formula & symmetry & system & lab value & functional & remark & result \\
\hline
MnRh$_2$Al$_4$ & #166 & - & - & r²SCAN & - & density 5.93 g/cm3; energy relative to competing phases -8 meV atom⁻¹; atomisation energy per atom 4.88 eV/atom; density of states at the Fermi level 0.28 per eV per atom \\
CaTa4O11 & P6322 & temperature: 300 & - & Boltzmann equation in r²SCAN & - & avg. lattice thermal conductivity (LTC) at 300 K with the r2SCAN meta-GGA 2.5 W/m-K; minimum principal component of κ$_{ph}$(300 K) from the BTE at the r²SCAN level 2.04 W/m-K; κ$_L$ anisotropy (max/min) at 300 K from the r²SCAN phonon BTE 1.60; mean ratio of phonon line width to phonon frequency at 300 K (DFT-BTE, r2SCAN) 3.2 %; off-diagonal share of the lattice thermal conductivity at 300 K from r2SCAN Boltzmann transport 26 % \\
Li2Be(CO3)2 & P1 & - & - & HSE & - & atomic volume 9.7 Å³/atom \\
vacancy-ordered double perovskite Cs$_2$SnCl$_6$ & #225 & - & - & r²SCAN & doubtful & m$_h$* (harmonic average over directions) 1.881 m_0 \\
Nd2TiO2Se3 & C2/m & - & - & HSE & 4f levels left out & calculated VBM–CBM gap 0.68 eV \\
B2AlP2Sb & I-4m2 & - & - & GGA-PBEsol & - & elastic constant C$_{44}$ 90.75 GPa; Poisson's ratio (Hill) 0.219; Vickers hardness H$_V$ from an empirical formula 11.54 GPa; isotropic aggregate V$_P$ 7.378 km/s; polycrystalline transverse sound velocity 4.427 km/s; elastic Debye temperature θ$_D$ 572.9 K \\
SrGa2Si & Cmcm & - & - & anisotropic Eliashberg theory in PBEsol & - & anisotropic Eliashberg T$_c$ 0.3 K \\
tetragonal SiS2 & I-42d & - & SiS2 (Ibam): density 2020 kg/m³, or 2.02 g/cm³ (298 K), cohesive energy 4.21 eV per atom (heats of formation) & r²SCAN+rVV10 & - & density 2.35 g/cm3; energy relative to competing phases 7 meV atom⁻¹; atomisation energy per atom 4.40 eV/atom \\
wurtzite ZnS & P63mc & - & hole mass 1.4 m_e (along c, top), shear modulus 33.3 GPa (single crystal), Young's modulus 87.3 GPa (single crystal), C11 124 GPa (single crystal, ultrasonic), C12 59 GPa (single crystal, ultrasonic) & GGA-PBEsol & - & m$_h$* (harmonic average over directions) 0.426 m_0; Hill shear modulus 33.88 GPa; Young's modulus E in the Hill approximation 88.96 GPa; elastic constant C$_{11}$ 126.9 GPa; elastic constant C$_{12}$ 60.68 GPa \\
Pt & - & at p = 5 GPa & Pt (Fm-3m) at ambient pressure: volume 15.09 Å³/atom (diffraction) & r²SCAN & - & atomic volume 15.0 Å³/atom \\
RhAl3 & P4/mmm & (110) surface, 8.1 Å film & - & DFT-LDA & doubtful: it includes the strain energy of another functional's geometry & surface energy per unit area 1.70 J/m² \\
CsHSeO$_4$ & #14 & - & - & r²SCAN+rVV10 & - & ΔE$_f$ -1.24 eV/atom \\
ZnB2O4 & I-42d & - & ZnB2O4 (phase not stated): density 4.2 g/cm³ (single crystal) & r²SCAN & - & density 3.93 g/cm3; energy relative to competing phases 49 meV atom⁻¹; atomisation energy per atom 5.91 eV/atom \\
HfRe$_2$ & #227 & - & - & GGA-PBEsol & - & logarithmic average phonon frequency ω$_{log}$ 13.0 meV; London penetration depth λ$_L$ in the clean limit 52 nm; superconducting coherence length in the clean limit 19 nm; relative spread of the superconducting gap Δ$_k$ across the Fermi surface 29 %; λ⟨ω²⟩ 263 meV² \\
Rb2MnF6 & Fm-3m & - & highest zone-centre phonon 630 cm⁻¹ (powder, infrared absorption in Nujol mull) & PBEsol, harmonic & - & minimum PBEsol ω$_{opt}$ at Γ (< 0 if imaginary) 61 cm^-1; PBEsol wavenumber of the highest mode at q = 0 with no LO-TO correction 610 cm^-1; lowest phonon frequency at cell-doubling q-points (PBEsol, negative if imaginary) 37 cm^-1; largest imaginary phonon frequency from PBEsol (shown as negative, 0 if none) 0 cm^-1; maximum phonon frequency (PBEsol) 660 cm^-1; average phonon frequency (PBEsol) 250 cm^-1 \\
beta-K$_2$CO$_3$ & #15 & - & K2CO3 (monoclinic, P21/c): formation enthalpy -273.93 kcal/mol & HSE & - & ΔE$_f$ -1.82 eV/atom \\
delta-TiH2 & Fm-3m & - & - & GGA-PBE & - & mean density of states in a window of roughly ±0.2 eV centred on E$_F$ 0.581 states/eV per atom; mean Fermi velocity ⟨v$_F$⟩ 1.911 10⁵ m/s \\
Y$_3$B$_{10}$C$_4$ & #38 & ISPIN = 1 & - & r²SCAN & - & atomic volume 10.4 Å³/atom \\
BeZnS2 & P3m1 & -1.5% biaxial strain in the (0001) plane & - & GGA-PBE & - & calculated direct gap E$_g$,dir 3.040 eV \\
CsInCl$_4$ & #137 & - & - & optB86b-vdW & - & ΔE$_f$ -1.60 eV/atom \\
WMoS$_3$Se & #8 & freestanding sheet, 1-layer slab & - & PBE+D3(BJ) & - & cleavage energy E$_{cl}$ 0.55 J/m² \\
CdTe & #194 & - & CdTe (F-43m): volume 34.01 Å³/atom (diffraction) & LAK & - & atomic volume 30.6 Å³/atom \\
PdTa$_2$S$_4$Se$_2$ & #8 & freestanding sheet, number of layers: 2 & - & PBE+D3(BJ) & - & cleavage energy E$_{cl}$ 0.54 J/m² \\
Ba2HgGe2 & Cmmm & - & - & r²SCAN & - & density 6.35 g/cm3; energy relative to competing phases 45 meV atom⁻¹; atomisation energy per atom 3.07 eV/atom; density of states at the Fermi level 0.59 per eV per atom \\
Ru5Ir & R32 & - & - & r²SCAN & - & softest optical mode frequency at q = 0 (negative if unstable) 156.2 cm^-1 \\
Cu$_2$FeTiS$_4$ & #115 & - & - & HSE & - & net spin moment 0.00 μB per atom \\
RbCaAg2Te4 & I4mm & - & - & PBEsol with the coupling to phonons & - & electronic specific heat coefficient γ 7.08 mJ/(mol K²) \\
Ti2W & I4/mmm & - & - & GGA-PBE & - & ΔE$_f$ 0.04 eV/atom \\
CaYbS$_2$ & #123 & - & - & r²SCAN & - & atomic volume 22.4 Å³/atom \\
Hg6(B3O6)(AsO4) & R3 & - & - & GGA-PBEsol & - & calculated VBM–CBM gap 2.66 eV \\
zinc blende ZnO & - & at p = 10 GPa & ZnO (zinc blende, F-43m) at ambient pressure: band gap 3.27 eV & GW (G0W0 from PBEsol) & - & calculated direct gap E$_g$,dir 1.997 eV \\
SnICl & #74 & - & - & HSE & - & calculated smallest valence-to-conduction band separation at the same k-point 1.63 eV \\